Computed values

* BaGe2O5 (barium digermanate) (Cmce, no. 64): DFT-r2SCAN most intense Raman peak 537 cm⁻¹, area % of the strongest Raman peak 19, Raman scattering efficiency S of the strongest mode 68 ×10⁻⁹ per cm per sr, total Raman scattering efficiency S 350 ×10⁻⁹ per cm per sr, Tr(ε_∞)/3 3.77
* SbB3O6 (C2, no. 5): DFT-r2SCAN most intense Raman peak 585 cm⁻¹, area % of the strongest Raman peak 21, Raman scattering efficiency S of the strongest mode 84 ×10⁻⁹ per cm per sr, total Raman scattering efficiency S 390 ×10⁻⁹ per cm per sr, Tr(ε_∞)/3 3.25
* Al2CTe (I-42d, no. 122): DFT-r2SCAN most intense Raman peak 316 cm⁻¹, area % of the strongest Raman peak 43, Raman scattering efficiency S of the strongest mode 1200 ×10⁻⁹ per cm per sr, total Raman scattering efficiency S 2900 ×10⁻⁹ per cm per sr, Tr(ε_∞)/3 8.37
* rutile zinc(II) fluoride: DFT-r2SCAN most intense Raman peak 343 cm⁻¹, area % of the strongest Raman peak 50, Raman scattering efficiency S of the strongest mode 7.1 ×10⁻⁹ per cm per sr, total Raman scattering efficiency S 14 ×10⁻⁹ per cm per sr, Tr(ε_∞)/3 2.42
* NSe2 (P1, no. 1): r²SCAN+rVV10 and r²SCAN most intense Raman peak 52 cm⁻¹, area % of the strongest Raman peak 32, Raman scattering efficiency S of the strongest mode 7900 ×10⁻⁹ per cm per sr, total Raman scattering efficiency S 25000 ×10⁻⁹ per cm per sr, Tr(ε_∞)/3 5.18
* Sr3Si2B6O16 (P-1, no. 2): DFT-r2SCAN most intense Raman peak 217 cm⁻¹, area % of the strongest Raman peak 9, Raman scattering efficiency S of the strongest mode 7.7 ×10⁻⁹ per cm per sr, total Raman scattering efficiency S 82 ×10⁻⁹ per cm per sr, Tr(ε_∞)/3 2.81
* CuAu-ordered GaAlN2: DFT-r2SCAN most intense Raman peak 583 cm⁻¹, area % of the strongest Raman peak 44, Raman scattering efficiency S of the strongest mode 47 ×10⁻⁹ per cm per sr, total Raman scattering efficiency S 100 ×10⁻⁹ per cm per sr, Tr(ε_∞)/3 4.80 [expt.: Al0.5Ga0.5N (alloy, P63mc): electronic permittivity = 4.4 (film, in the basal plane, infrared ellipsometry)]
* Al2SiTe (I-42d): r²SCAN+rVV10 and r²SCAN most intense Raman peak 296 cm⁻¹, area % of the strongest Raman peak 30, Raman scattering efficiency S of the strongest mode 710 ×10⁻⁹ per cm per sr, total Raman scattering efficiency S 2400 ×10⁻⁹ per cm per sr, Tr(ε_∞)/3 9.69
* Mg2HgZnSe4 (I-42m): r²SCAN+rVV10 and r²SCAN most intense Raman peak 166 cm⁻¹, area % of the strongest Raman peak 75, Raman scattering efficiency S of the strongest mode 700 ×10⁻⁹ per cm per sr, total Raman scattering efficiency S 930 ×10⁻⁹ per cm per sr, Tr(ε_∞)/3 5.93
* coesite (silicon(IV) oxide) (C2/c, no. 15): DFT-r2SCAN most intense Raman peak 518 cm⁻¹, area % of the strongest Raman peak 45, Raman scattering efficiency S of the strongest mode 30 ×10⁻⁹ per cm per sr, total Raman scattering efficiency S 66 ×10⁻⁹ per cm per sr, Tr(ε_∞)/3 2.54 [expt.: SiO2 (phase not stated): electronic permittivity = 2.3 (square of refractive index)]
* Y2HfO5 (Pnma, no. 62): DFT-r2SCAN most intense Raman peak 367 cm⁻¹, area % of the strongest Raman peak 16, Raman scattering efficiency S of the strongest mode 46 ×10⁻⁹ per cm per sr, total Raman scattering efficiency S 280 ×10⁻⁹ per cm per sr, Tr(ε_∞)/3 4.00
* Cd5(BO3)3Cl (Cm, no. 8): DFT-r2SCAN most intense Raman peak 54 cm⁻¹, area % of the strongest Raman peak 10, Raman scattering efficiency S of the strongest mode 22 ×10⁻⁹ per cm per sr, total Raman scattering efficiency S 220 ×10⁻⁹ per cm per sr, Tr(ε_∞)/3 3.58
* CaCl2·6H2O (P321): r²SCAN+rVV10 and r²SCAN most intense Raman peak 3576 cm⁻¹, area % of the strongest Raman peak 37, Raman scattering efficiency S of the strongest mode 140 ×10⁻⁹ per cm per sr, total Raman scattering efficiency S 370 ×10⁻⁹ per cm per sr, Tr(ε_∞)/3 2.44
* C15 HfZn2 (Fd-3m): DFT-r2SCAN most intense Raman peak 116 cm⁻¹
* stannite Cu2ZnGeS4 (I-42m): DFT-r2SCAN most intense Raman peak 336 cm⁻¹, area % of the strongest Raman peak 67, Raman scattering efficiency S of the strongest mode 24000 ×10⁻⁹ per cm per sr, total Raman scattering efficiency S 36000 ×10⁻⁹ per cm per sr, Tr(ε_∞)/3 8.12 [expt.: Cu2ZnGeS4 (phase not stated): electronic permittivity = 6.3 (Sellmeier extrapolation to infinite wavelength, spectroscopic ellipsometry)]
* W3MoSe8 (P-6m2, no. 187): r²SCAN+rVV10 and r²SCAN most intense Raman peak 254 cm⁻¹, area % of the strongest Raman peak 60, Raman scattering efficiency S of the strongest mode 2500 ×10⁻⁹ per cm per sr, total Raman scattering efficiency S 4200 ×10⁻⁹ per cm per sr, Tr(ε_∞)/3 12.00
* AgSiP (R3m): DFT-r2SCAN most intense Raman peak 527 cm⁻¹, area % of the strongest Raman peak 44, Raman scattering efficiency S of the strongest mode 1400 ×10⁻⁹ per cm per sr, total Raman scattering efficiency S 3200 ×10⁻⁹ per cm per sr, Tr(ε_∞)/3 11.82
* Cd4Al6MoO16 (I-43m, no. 217): DFT-r2SCAN most intense Raman peak 964 cm⁻¹, area % of the strongest Raman peak 29, Raman scattering efficiency S of the strongest mode 54 ×10⁻⁹ per cm per sr, total Raman scattering efficiency S 190 ×10⁻⁹ per cm per sr, Tr(ε_∞)/3 2.98
* ScBe5 (P6/mmm, no. 191): DFT-r2SCAN most intense Raman peak 472 cm⁻¹
* SrZn2WN4 (I-42m, no. 121): DFT-r2SCAN most intense Raman peak 895 cm⁻¹, area % of the strongest Raman peak 60, Raman scattering efficiency S of the strongest mode 1400 ×10⁻⁹ per cm per sr, total Raman scattering efficiency S 2400 ×10⁻⁹ per cm per sr, Tr(ε_∞)/3 6.52
* Li4(OH)3Cl (P21/m, no. 11): DFT-r2SCAN most intense Raman peak 3791 cm⁻¹, area % of the strongest Raman peak 33, Raman scattering efficiency S of the strongest mode 40 ×10⁻⁹ per cm per sr, total Raman scattering efficiency S 120 ×10⁻⁹ per cm per sr, Tr(ε_∞)/3 2.25
* Lu(CH3ON)2(HCO2)3 (C2, no. 5): DFT-r2SCAN most intense Raman peak 77 cm⁻¹, area % of the strongest Raman peak 8, Raman scattering efficiency S of the strongest mode 50 ×10⁻⁹ per cm per sr, total Raman scattering efficiency S 620 ×10⁻⁹ per cm per sr, Tr(ε_∞)/3 2.59
* AgInSnSe4 (I-4, no. 82): r²SCAN+rVV10 and r²SCAN most intense Raman peak 167 cm⁻¹, area % of the strongest Raman peak 37, Raman scattering efficiency S of the strongest mode 11000 ×10⁻⁹ per cm per sr, total Raman scattering efficiency S 29000 ×10⁻⁹ per cm per sr, Tr(ε_∞)/3 7.87
* WMo2Se6 (P3m1, no. 156): r²SCAN+rVV10 and r²SCAN most intense Raman peak 246 cm⁻¹, area % of the strongest Raman peak 37, Raman scattering efficiency S of the strongest mode 1300 ×10⁻⁹ per cm per sr, total Raman scattering efficiency S 3500 ×10⁻⁹ per cm per sr, Tr(ε_∞)/3 11.86